DFT-r2SCAN gives ordered W$_{0.5}$Mo$_{0.5}$O$_2$ in No. 4 a formation energy of -2.12 eV/atom.
DFT-HSE06 gives As$_2$Te$_{11}$Cl$_4$ in No. 5 a calculated least direct gap of 1.17 eV.
DFT-PBEsol gives pseudobrookite Fe$_2$TiO$_5$ (compare: mixture) a volume in PBEsol of 11.12 Å³ per atom, a formation energy in PBEsol of -1.926 eV per atom and a largest moment on an atom in PBEsol of 3.39 μB. Measurements on it find a volume of 11.32 Å³/atom (diffraction) and a formation enthalpy of -1753.5 kJ/mol, or -2.2717 eV/atom (pseudobrookite, 298 K).
DFT-r2SCAN gives BaY$_2$F$_8$ in No. 12 a volume of 14.0 Å³/atom.
r2SCAN+rVV10 gives CuMoCl$_5$ in No. 12 a volume of 21.8 Å³/atom.
DFT-r2SCAN predicts that Li in No. 225 ((110)-plane biaxial strain: +2.4%) has a density of states within about 0.2 eV of the Fermi level of 0.452 states/eV per atom, a mean Fermi velocity of 8.888 10⁵ m/s, a Drude plasma energy (mean over directions) of 6.823 eV, a resistivity times mean free path, ρλ (mean over directions) of 9.901 10⁻¹⁶ Ω m² and a mean in-plane stress, positive in tension of 0.480 GPa. Experimentally, unstrained Li (Im-3m) has a plasma energy of 6.4 eV (Drude fit to optical data).
an optimally tuned hybrid (PBE-based) predicts that CaO$_2$ in No. 19 has a calculated excess of the least direct gap over the band gap, by the optimally tuned hybrid of 0.05 eV, a tuned share of exact exchange at short range of 37.9 % and a spread of the Wannier function that it's tuned on of 1.71 Å².
DFT-PBE predicts that O3-type NaCoO$_2$ (at p = 7.5 GPa) has a volume of 9.2 Å³/atom.
DFT-r2SCAN gives zincblende GaSb ((001)-plane biaxial strain: +1%) a volume of 29.2 Å³/atom.
optB86b-vdW predicts that PbGaCl$_3$ in No. 161 has a calculated band gap of 2.74 eV.
DFT-r2SCAN predicts that InNbF$_6$ in No. 148 has a volume of 16.2 Å³/atom.
DFT-r2SCAN gives AlSb in No. 216 (at p = 2 GPa) a volume of 28.4 Å³/atom. Experimentally, AlSb (F-43m) at ambient pressure has a volume of 28.86 Å³/atom (diffraction).
G0W0@r2SCAN predicts that ilmenite-type CoMnO$_3$ (start: r²SCAN) has a band gap by G0W0 from r2SCAN of 0.99 eV, a least direct gap within one spin by G0W0 from r2SCAN of 1.02 eV, a splitting of the conduction edge between the spins by G0W0 from r2SCAN of 0.31 eV and a splitting of the valence edge between the spins by G0W0 from r2SCAN of 1.10 eV.
PBE+D3(BJ) gives cristobalite-type BAsO$_4$ (remark: doubtful) a hole mass (harmonic mean over directions) of 2.194 m_e.
DFT-r2SCAN predicts that NaCuH$_3$ in No. 139 has a formation energy of -0.08 eV/atom.
r2SCAN+rVV10 gives Na$_3$Y$_4$Ir$_2$I$_6$ in No. 6 a spin polarisation of the current, negative for the minority spin of 0.0 %, a root-mean-square Fermi velocity of 3.64 10⁵ m/s, a lowest plasma frequency of any direction of 0.07 eV, a resistivity times mean free path of 47.0 10⁻¹⁶ Ω m², a resistivity times mean free path, along the best axis of 30.9 10⁻¹⁶ Ω m² and a highest plasma frequency of any direction of 2.46 eV.